r2SCAN+U shifted to the HSE06 gap predicts that tetragonal ZnCoGeO<sub>4</sub> [P4<sub>1</sub>22] has a refractive index at long wavelengths of 1.94, an electronic permittivity of 3.77, a refractive index at 589 nm of 1.98, a birefringence at long wavelengths of 0.004, a birefringence at 589 nm of 0.006 and a Abbe number of 34.
GLLB-SC predicts that Sr2CAs2BrI [Cm] has a hole mass (harmonic mean over directions) of 0.600 m_e.
r2SCAN+rVV10 predicts that Fm-3m Fe3Si(100) on Pmc21 AlInN2(100) [wurtzite (11-20)] has a shortest distance across of 1.95 Å and an interface dipole of 0.362 eV.
PBEsol predicts that tetragonal perovskite SnTiO<sub>3</sub> (remark: without LO-TO splitting) has a highest zone-center phonon of 769 cm⁻¹. Experiment gives SnTiO3 (R-3) a highest zone-centre phonon of 706 cm⁻¹ (powder, 300 K, Raman).
PBEsol+D3(BJ) gives hexagonal SrLiAs [P6<sub>3</sub>/mmc] a lowest optical phonon at the zone centre (negative if imaginary) of 91.37 cm⁻¹.
r2SCAN + SOC gives orthorhombic SrYNi<sub>10</sub> [Pmmm] a magnetic anisotropy constant of 0.56 MJ/m³, a magnetic anisotropy energy of 0.057 meV per magnetic atom, a magnetic anisotropy field of 4.6 T, a magnetic hardness parameter of 2.78, a bound on the energy product of 18 kJ/m³ and a spin magnetisation of 0.30 T.
r2SCAN gives orthorhombic Pd<sub>8</sub>Al<sub>2</sub>Sn [Immm] a mean Bader basin volume (Pd) of 17.7 Å³, a mean Bader basin volume (Al) of 6.4 Å³ and a mean Bader basin volume (Sn) of 15.2 Å³.
r2SCAN gives Li4RhPdTl2 [P-4m2, no. 115] a states at Fermi level with spin-orbit coupling of 0.39 per eV per atom.
r2SCAN predicts that triclinic Hf<sub>2</sub>Zr<sub>4</sub>Ga<sub>3</sub>O<sub>3</sub> [P1] has a mean distance from Zr to its 3 nearest neighbours of 2.334 Å.
r2SCAN predicts that orthorhombic Y<sub>5</sub>ScIr<sub>6</sub> [Cmmm] has a mean Bader basin volume (Y) of 13.4 Å³, a mean Bader basin volume (Sc) of 10.2 Å³ and a mean Bader basin volume (Ir) of 25.8 Å³.
LDA gives the (110) face of gallium antimonide (GaSb) a surface energy of 0.65 J/m².
r2SCAN gives orthorhombic Cu<sub>2</sub>PtGa [Pmmn] a states at the Fermi level per eV per atom of its element (Cu 3d) of 0.10, a states at the Fermi level per eV per atom of its element (Pt 5d) of 0.25, a states at the Fermi level per eV per atom of its element (Ga 4s) of 0.077 and a states at the Fermi level per eV per atom of its element (Ga 4p) of 0.34.